First-principles data

## Gd$_{2}$Mg$_{2}$W$_{3}$O$_{14}$ in C2
r²SCAN+U results
volume: 12 Å³/atom

## Ca$_{3}$BN$_{3}$ in P4/mmm, biaxially strained by -2.4% in the (001) plane
DFT-PBEsol results
volume: 14 Å³/atom
expt.: unstrained Ca3BN3 (P4/mmm): volume 14.78 Å³/atom (diffraction)

## Ta$_{3}$Ru$_{4}$Ir$_{2}$B$_{6}$ in P1
DFT-r2SCAN results
volume: 11 Å³/atom

## Na$_{2}$SnO$_{2}$ in Pbca
r²SCAN+rVV10 results
volume: 16 Å³/atom

## ordered Si$_{0.5}$Ge$_{0.5}$ in Cm, under uniaxial strain of -1.5% in the [100] direction
Tersoff (force field) results
volume: 21 Å³/atom

## Zr$_{6}$Ta$_{3}$Mo$_{2}$C$_{9}$ in R$\bar{3}$m, without spin polarization
DFT-r2SCAN results
volume: 13 Å³/atom

## HfPd$_{3}$ in Pm$\bar{3}$m
DFT-r2SCAN results
volume: 16 Å³/atom
expt.: HfPd3 (P63/mmc): volume 15.57 Å³/atom (diffraction)

## hcp Cd, biaxially strained by -1.5% in the (10$\bar{1}$0) plane
DFT-r2SCAN results
volume: 21 Å³/atom
expt.: unstrained Cd (P63/mmc): volume 21.59 Å³/atom (diffraction)